[rigid-ion Morse (force field)] lithium oxide (Li₂O) (space group Pnma, #62), -1.5% uniaxial strain along [001]: volume = 7.7 Å³ per atom; vs experimental value: unstrained Li2O (Fm-3m): volume 8.26 Å³/atom (diffraction)
[r2SCAN with HSE06 band edges] Ca₅Ga₆O₁₄ (space group Cmc2₁, #36), manganese-for-gallium substitution, site 8b at 0.14 0.15 0.74: unpaired electrons (charge +2) = 2, unpaired electrons (charge +1) = 3, unpaired electrons (charge 0) = 4, unpaired electrons (charge -1) = 5
[r2SCAN+U shifted to the HSE06 gap] Bi₂CuMnO₆ (space group C2, #5): refractive index at 589 nm (nearly perpendicular to the bc plane) = 2.79, refractive index at 589 nm (along b) = 2.98, refractive index at 589 nm (at 8° from c) = 3.11
[r2SCAN+rVV10] C14H12BrClN2O4 (space group P21): volume = 10.7 Å³ per atom
[DFT (r2SCAN)] D022 VNi₃, +1.6% uniaxial strain along [001], other dimensions held: lowest optical phonon at the zone centre (negative if imaginary) = 204.4 cm⁻¹
[DFT (r2SCAN)] La4CuO7 (space group C2/m), at 300 K: frequency below which heat is carried in 100 nm grains (50%) = 71 cm-1, frequency below which heat is carried in 100 nm grains (90%) = 264 cm-1
[PET-OMAD-S (machine-learned potential)] HfTaNb₂C₂ (space group P3m1, #156): lowest optical phonon at the zone centre (negative if imaginary) = 47.97 cm⁻¹
[DFT (r2SCAN)] Zr₃Co₂NiAl₃ (space group P6̄2m, #189): elastic constant (C11) = 235 GPa, elastic constant (C12) = 72.0 GPa, elastic constant (C13) = 124 GPa, elastic constant (C33) = 182 GPa, elastic constant (C44) = 107 GPa
[DFT (r2SCAN)] Ta₂V₂C₃ (space group C2/m, #12): elastic constant (C44) = 155 GPa, elastic constant (C55) = 88.5 GPa, elastic constant (C66) = 229 GPa, elastic constant (C15) = 39.5 GPa, elastic constant (C25) = -21.2 GPa, elastic constant (C35) = 3.3 GPa
[DFT (r2SCAN)] Ti₂PdCuGa₄ (space group Amm2, #38): volume = 15.2 Å³ per atom
[DFT (r2SCAN)] Mn₄Fe₂Ga₃ (space group P3̄m1, #164): electrons per atom (filled shells, Mn 3d) = 5.7, band centre from the Fermi level (filled shells, Mn 3d) = -2.66 eV, electrons per atom (filled shells, Fe 3d) = 6.8, band centre from the Fermi level (filled shells, Fe 3d) = -2.39 eV, electrons per atom (filled shells, Ga 4s) = 1.2, band centre from the Fermi level (filled shells, Ga 4s) = -7.41 eV
[DFT (r2SCAN)] LaPu₂N₄ (space group Cmc2₁, #36): nearest neighbours (Pu–N) = 2.02 Å, nearest neighbours (La–N) = 2.50 Å
[DFT (r2SCAN)] TiCoPdZn (space group P4mm): magnetisation = 0.21 T, spin polarisation at Fermi level = 44 %
[DFT (r2SCAN)] Ba₃Rh₇In₂ (space group R3̄m, #166): states at the Fermi level = 0.36 per eV per atom
[DFT (r2SCAN)] LiCuHfSeS₂ (space group Cmcm, #63): volume = 19.0 Å³ per atom
[r2SCAN+rVV10] Ta₃TeBr₄Cl₃ (space group P3m1, #156): mean Bader basin volume (Ta) = 14.2 Å³, mean Bader basin volume (Te) = 34.8 Å³, mean Bader basin volume (Br) = 32.0 Å³, mean Bader basin volume (Cl) = 27.2 Å³
[hybrid DFT (HSE06)] LiCuAl₂Se₂S₂ (space group C2, #5): calculated least direct gap = 3.33 eV, density = 3.47 g/cm³, energy above competing phases = 14 meV/atom
[DFT (r2SCAN)] Y₂RuPtC (space group P4/mmm, #123): resistivity times mean free path along worst axis = 29.1 ×10⁻¹⁶ Ω m²
[DFT (r2SCAN)] LiTaOsSi (space group F4̄3m, #216): volume = 13.8 Å³ per atom
[r2SCAN + SOC] K2CN2 (space group C2/m), holes: Seebeck coefficient at 900 K (doping 1e+18 per cm³) = 862 μV/K, Seebeck coefficient at 900 K (doping 1e+19 per cm³) = 663 μV/K, Seebeck coefficient at 900 K (doping 1e+20 per cm³) = 465 μV/K, Seebeck coefficient at 900 K (doping 1e+21 per cm³) = 268 μV/K
[HSE06 + SOC] interface of InₓGa₁₋ₓAs (x = 0.3125) with AlAs grown on GaAs(001): electron barrier from the first layer into the second = 0.400 eV, hole barrier from the first layer into the second = 0.693 eV, calculated first layer's gap = 0.878 eV, calculated second layer's gap = 1.971 eV
[r2SCAN+U] CaVF6 (space group C2/m): mean Bader basin volume (Ca) = 12.1 Å³, mean Bader basin volume (V) = 6.4 Å³, mean Bader basin volume (F) = 16.5 Å³
[r2SCAN+U+rVV10] RbFeInCl₆ (space group C2, #5): Curie Weiss temperature = -1.0 K
[r2SCAN+rVV10] a-(Sc₂O₃)₀.₁₉₁(TiO₂)₀.₃₅₅(ZrO₂)₀.₃₂₉(La₂O₃)₀.₁₂₅ (remark: a learned potential made the glass): electronic dielectric constant = 4.61, static dielectric constant = 24.0
[r2SCAN with HSE06 band edges] Mg₂ZnSeS₂ (space group Cmc2₁, #36), vacant zinc site: zero phonon line (electron capture at charge -1) = 2.09 eV, relaxation energy (electron capture at charge -1) = 0.41 eV, mean phonon energy (electron capture at charge -1) = 34 meV, lower bound on the Huang Rhys factor (electron capture at charge -1) = 12.1, classical barrier to nonradiative capture (electron capture at charge -1) = 1.73 eV, emission peak if radiative (electron capture at charge -1) = 1.68 eV
[GW (G0W0 from r2SCAN)] GaAlPAs (space group Pmm2, #25), +1.5% biaxial strain in the (100) plane: calculated band gap = 1.85 eV
[DFT (r2SCAN)] RbSn₂Br₅ (space group I4/mcm, #140): volume = 33.9 Å³ per atom
[DFT (PBEsol)] LaTlTe₂ (space group R3̄m, #166): formation energy = -1.08 eV per atom
[r2SCAN + SOC] Zn₂OS (space group I4̄2d, #122), hole transport: highest power factor over relaxation time (with a coefficient of at least 100 microvolt per K, 300 K) = 9.2 ×10¹⁰ W/(m K² s)
[DFT (r2SCAN)] Th₃W₄N₁₂ (space group Amm2, #38): density = 10.48 g/cm³, cohesive energy = 6.67 eV/atom
[r2SCAN+rVV10 with HSE06 band edges] Rb₂YScTe₄ (space group P2/m, #10), vacant tellurium site, site 2n at 0.28 0.5 0.31 (remark: further charges may be stable): zero phonon line (hole capture at charge +1) = 0.99 eV, relaxation energy (hole capture at charge +1) = 0.29 eV, mean phonon energy (hole capture at charge +1) = 17 meV, lower bound on the Huang Rhys factor (hole capture at charge +1) = 16.8, classical barrier to nonradiative capture (hole capture at charge +1) = 0.42 eV, emission peak if radiative (hole capture at charge +1) = 0.70 eV
[DFT (r2SCAN)] Ti₂MnGe₂ (space group P4/mbm, #127): log moment slope with log volume = 1.26, hydrostatic bulk modulus = 122 GPa